According to BLYP, Mg2Si (Fm-3m) has a C33 of 111 GPa, a C44 of 42.4 GPa and a C66 of 42.4 GPa. In the lab, Mg2Si (Fm-3m) shows a C44 of 46.4 GPa.
According to DFT-PBEsol, Mo3GaC2 (P63/mmc, no. 194) has a C33 of 359.0 GPa, a C44 of 128.1 GPa, a VRH Poisson's ratio of 0.292, an isotropic aggregate VP of 6.714 km s⁻¹, a transverse wave speed cT in a polycrystalline solid of 3.639 km s⁻¹ and a Debye temperature from elastic wave velocities of 525.8 K.
According to DFT-PBEsol, La4Tl3 (R-3, no. 148) has a C33 of 83.29 GPa, a C44 of 12.16 GPa, a VRH Poisson's ratio of 0.350, an isotropic aggregate VP of 2.759 km s⁻¹, a transverse wave speed cT in a polycrystalline solid of 1.327 km s⁻¹ and a Debye temperature from elastic wave velocities of 142.8 K.
According to DFT-PBEsol, Ti3GeN2 (P63/mmc, no. 194) has a C33 of 365.3 GPa, a C44 of 151.1 GPa, a VRH Poisson's ratio of 0.249, an isotropic aggregate VP of 8.013 km s⁻¹, a transverse wave speed cT in a polycrystalline solid of 4.633 km s⁻¹ and a Debye temperature from elastic wave velocities of 680.8 K.
At the DFT-PBEsol level, PdPt2Bi2 (R-3m, no. 166) shows a C33 of 174.3 GPa, a C44 of 46.53 GPa, a VRH Poisson's ratio of 0.393, an isotropic aggregate VP of 3.391 km s⁻¹, a transverse wave speed cT in a polycrystalline solid of 1.423 km s⁻¹ and a Debye temperature from elastic wave velocities of 173.9 K.
According to vdW-DF3-opt2, γ′-Ni3Al (Pm-3m) has a C33 of 259 GPa, a C44 of 133 GPa and a C66 of 133 GPa. Measurements on it find a C44 of 125.8 GPa (cubic L12, single crystal).
According to DFT-PBEsol, BaHg2P2 (P-3m1, no. 164) has a C33 of 89.51 GPa, a C44 of 10.59 GPa, a VRH Poisson's ratio of 0.329, an isotropic aggregate VP of 3.324 km s⁻¹, a transverse wave speed cT in a polycrystalline solid of 1.679 km s⁻¹ and a Debye temperature from elastic wave velocities of 192.0 K.
At the DFT-PBEsol level, ordered Ge0.25Si0.75 (P-4m2, no. 115) shows a C33 of 145.9 GPa, a C44 of 71.53 GPa, a VRH Poisson's ratio of 0.224, a Vickers hardness HV from an empirical formula of 8.944 GPa, an isotropic aggregate VP of 7.265 km s⁻¹ and a transverse wave speed cT in a polycrystalline solid of 4.333 km s⁻¹.
According to BEEF-vdW, LiSrAlF6 (P-31c, no. 163) has a C33 of 94.8 GPa, a C44 of 38.8 GPa and a C66 of 30.8 GPa.
According to PBE0, honeycomb Li2IrO3 has a C33 of 187 GPa, a C44 of 45.4 GPa and a C66 of 60.4 GPa.
At the DFT-PBEsol level, WNi3Zn2 (P4/mmm, no. 123) shows a C33 of 239.4 GPa, a C44 of 137.2 GPa, a direction-averaged Drude plasma frequency of 5.274 eV, an unscreened plasma energy in the basal plane of 5.465 eV, a c-axis Drude plasma frequency of 4.870 eV and a ρ0λ averaged over transport directions of 10.12 10⁻¹⁶ Ω m².
At the rVV10 level, LaFClI (R3m) shows a C33 of 28.64 GPa, a C44 of 7.67 GPa and a VRH Poisson's ratio of 0.293.
At the DFT-PBEsol level, MgAgBi (P63mc, no. 186) shows a C33 of 80.72 GPa, a C44 of 9.10 GPa, a VRH Poisson's ratio of 0.405, an isotropic aggregate VP of 2.997 km s⁻¹, a transverse wave speed cT in a polycrystalline solid of 1.200 km s⁻¹ and a Debye temperature from elastic wave velocities of 140.1 K.
According to DFT-PBEsol, PdNi2Sn4 (R-3m) has a C33 of 193.0 GPa, a C44 of 62.53 GPa, a VRH Poisson's ratio of 0.310, an isotropic aggregate VP of 4.501 km s⁻¹, a transverse wave speed cT in a polycrystalline solid of 2.361 km s⁻¹ and a Debye temperature from elastic wave velocities of 295.7 K.
According to r²SCAN+D4, rhombohedral Bi (R-3m) has a C33 of 30.4 GPa, a C44 of 14.4 GPa and a C66 of 26.3 GPa. When it is measured, the C33 is 38.1 GPa (301 K), the C44 is 11.2 GPa (trigonal, single crystal, 298 K, adiabatic) and the C66 is 19.4 GPa (at 290 K, by ultrasonic pulse echo overlap, on a single crystal).
At the DFT (r2SCAN) level, BaPd2 (P6/mmm, no. 191) shows a C33 of 74.82 GPa, a C44 of 17.92 GPa, a VRH Poisson's ratio of 0.337, an isotropic aggregate VP of 3.485 km s⁻¹, a transverse wave speed cT in a polycrystalline solid of 1.726 km s⁻¹ and a Debye temperature from elastic wave velocities of 194.8 K.